Calculated properties

WC gives the (100) orthorhombic SrAu2SiSe4 surface (I222, No. 23) (16.4 Å thick) (remark: doubtful: it includes the strain energy of another functional's geometry) a γ_surf of 0.41 J m-2.
r2SCAN gives rhombohedral CaY2Rh9 (R-3m, No. 166) an ε″ (interband, 3 eV) of 15 and an ε″ (interband, 5 eV) of 6.0.
r2SCAN predicts that tetragonal BaTa2Nb2O6 (P4/mmm, No. 123) has an ω_p of 3.26 eV, a v_F,rms of 5.49 ×10⁵ m/s, a ρ·λ of 26.1 ×10⁻¹⁶ Ω m², a plasma frequency along the direction where it is lowest of 2.94 eV, a max. plasma freq. of 3.41 eV and a product of resistivity and electron mean free path along the most favourable axis of 25.5 ×10⁻¹⁶ Ω m².
PBEsol predicts that TaPd6Zn (P4/mmm) has a lowest zone-center optical phonon frequency (negative if imaginary) of 109.3 cm^-1, a ρ_ab (phonon-limited, 300 K) of 13.62 μΩ-cm, a c-axis electron-phonon resistivity at 300 K of 30.32 μΩ-cm, an electron-phonon coupling constant λ of 0.182 and a 300 K electron mean free path of 17.13 nm.
HSE06 + SOC predicts that monoclinic K2Ag4S3 (C2/m, No. 12) has an intrinsic conductivity per unit relaxation time (σ/τ) at T = 600 K of 0.00080 ×10¹⁸ per Ω m s and an intrinsic conductivity per unit relaxation time (σ/τ) at T = 900 K of 0.023 ×10¹⁸ per Ω m s.
r2SCAN+rVV10 predicts that YTaO4 (Cmc21) (remark: doubtful) has an effective mass of electrons of 1.70 mₑ.
HSE06 gives CaZn2Cl6 (P-31m) a calculated E_g^dir of 5.89 eV.
BEEF-vdW gives ScIrRhGa (F-43m) a lowest zone-center optical phonon frequency (negative if imaginary) of 152.9 cm^-1.
HSE06 gives a random alloy of Y2Mo1.5Ti0.5O7 (Fd-3m) (remark: The cell didn't keep the structure that is given, since the atoms of one kind of site moved 0.10 Å together, so its values are those of a distorted form) a calculated E_gap of 1.23 eV.
r2SCAN predicts that orthorhombic Ti2Zn2In (Cmmm, No. 65) has a (ρλ)_max (worst transport axis) of 69.1 ×10⁻¹⁶ Ω m².
r2SCAN predicts that Sc3GeSe2 (Immm) has an ε″ (interband, 0.5 eV) of 3.3, an ε″ (interband, 0.75 eV) of 1.9, an ε″ (interband, 1 eV) of 3.7, an ε″ (interband, 1.25 eV) of 5.4, an ε″ (interband, 1.5 eV) of 7.1 and an ε″ (interband, 2 eV) of 11.
r2SCAN+rVV10 with HSE06 band edges predicts that the orthorhombic CaTiO3(001)/tetragonal CuGaS2(110) interface, coincidence cell 2 has a valence band offset of CaTiO3 with respect to CuGaS2 of -2.88 eV and a conduction band offset of CaTiO3 with respect to CuGaS2 of -1.14 eV.
an estimate of Ce³⁺'s light (PBEsol ΔSCF and a learned potential's force constants) gives takedaite (Ca3(BO3)2) an estimated Ce³⁺ Stokes shift of 0.24 eV and a predicted full width at half maximum of each of the two Ce³⁺ emission sub-bands at 300 K of 198 meV.
r2SCAN shifted to the HSE06 gap predicts that triclinic Ag2Mo2O7 (P-1, No. 2) has a long-wavelength limit of the optical refractive index n_∞ of 2.38, an electronic dielectric constant of 5.65, a n(589 nm) of 2.54, an optical anisotropy Δn in the long-wavelength limit of 0.164, a Δn at 589 nm of 0.237 and an Abbe number V_d of 9.2.
r2SCAN predicts that orthorhombic HoPdGa2 (Cmcm, No. 63) has an ε″ (interband, 3 eV) of 11 and an ε″ (interband, 5 eV) of 10.
r2SCAN predicts that the (11-20) rhombohedral Fe7Co surface (R-3m, No. 166) (terminated by Fe7Co over Fe7Co) has a γ_surf of 2.57 J m-2.
r2SCAN predicts that InGaPSb (Pmm2) (+3% uniaxial strain along [100]) has a lowest zone-center optical phonon frequency (negative if imaginary) of 35.46 cm^-1.
HSE06 gives tetragonal Mg14CoMnO16 (P4/mmm, No. 123) a largest sphere-integrated Mn moment magnitude of 4.15 μB and a largest sphere-integrated Co moment magnitude of 2.61 μB.
r2SCAN with hybrid band edges predicts that a-Ga0.6Ta0.4O1.16N0.5/GaN (remark: a learned potential made the glass) has a ΔE_v (barrier for holes) of 0.234 eV.
r2SCAN gives orthorhombic Y2AgGa3 (Fmmm, No. 69) a per-atom electron population of the occupied Y(4d) states of 2.1, a centre of gravity of the occupied Y 4d states with respect to the Fermi energy of -2.26 eV, a per-atom electron population of the occupied Ag(4d) states of 9.7, a centre of gravity of the occupied Ag 4d states with respect to the Fermi energy of -5.48 eV, a per-atom electron population of the occupied Ga(4s) states of 1.1 and a centre of gravity of the occupied Ga 4s states with respect to the Fermi energy of -6.89 eV.
HISS predicts that the (11-20) trigonal Zr2Pd3NiAl2 surface (P3m1, No. 156) (6.3 Å thick) has an electronic DOS in a window of about ±0.2 eV centered on the Fermi energy of 0.588 states/eV per atom.
r2SCAN+rVV10 gives monoclinic C18H16BNO4 (Cc, No. 9) a formation energy from the elements of -0.28 eV atom⁻¹.
r2SCAN gives RbCl2F (P4/mmm) (-0.5% uniaxial strain along [100]) an atomic volume of 26.9 Å3/atom.
vdW-DF-C09 gives a neutral Ti-on-V antisite in Hf2TiV2S10 (P-3m1) (45-atom cell) an electronic DOS in a window of about ±0.4 eV centered on the Fermi energy of 0.351 states/eV per atom, a spin polarisation in the vicinity of the Fermi level of 60.53 %, a total spin magnetic moment of the cell of 5.027 μB and a largest atomic spin magnetic moment of 1.210 μB.
MACE-MPA-0 (machine-learned potential) gives trigonal PdHgS2 (P3m1, No. 156) an atomic volume of 21.2 Å3/atom.
r2SCAN's bands fitted to HSE06's (without spin-orbit coupling) gives Cu2InGaTe4 (I-4) (temperature: 600, bands: hse06, carriers: holes, doping: 19) a HSE06 band gap of the band structure used of 1.16 eV.
DD-RSH-CAM gives monoclinic Lu3Cu2AgO6 (C2/m, No. 12) a calculated E_gap of 4.51 eV.
PBEsol gives cubic CrCu3 (Pm-3m, No. 221) an electronic DOS in a window of about ±0.4 eV centered on the Fermi energy of 0.510 states/eV per atom, a G_VRH of 43.90 GPa, a Hill Young's modulus E_H of 119.9 GPa, an ω_max(Γ) of the simulation cell of 268.5 cm^-1, a largest atomic spin magnetic moment of 3.276 μB and a Poisson's ratio (Voigt–Reuss–Hill average) of 0.366.
r2SCAN gives Co28Al14Si28S (P3) (no spin) a theoretical density of 5.56 g/cm3, a cohesive energy of 4.86 eV atom⁻¹ and a DOS at the Fermi level of 0.203 per eV per atom.
r2SCAN+rVV10 with HSE06 band edges gives the tetragonal KrF2(112)/monoclinic AlGa3N4(010) [wurtzite (11-20)] interface a valence band offset of KrF2 with respect to AlGa3N4 of -1.11 eV and a conduction band offset of KrF2 with respect to AlGa3N4 of -0.20 eV.
r2SCAN+U+rVV10 shifted to the HSE06 gap predicts that cubic Cs2NaWCl6 (Fm-3m, No. 225) has a direct optical absorption onset E_onset at 10 μm⁻¹ of 5.46 eV, an absorption coefficient at 589 nm from direct transitions of 0.00 per μm and a limiting efficiency of a 0.5-micrometre-thick solar cell based on the direct absorption spectrum of 0.1 %.
r2SCAN gives tetragonal HoRu2Ge2 (I4/mmm, No. 139) an absorption cross section per particle volume (C_abs/V) for a small sphere immersed in water, 400 to 700 nm of 17 μm²/μm³ and an absorption cross section per particle volume (C_abs/V) for a small sphere immersed in water, 700 to 1350 nm of 8.2 μm²/μm³.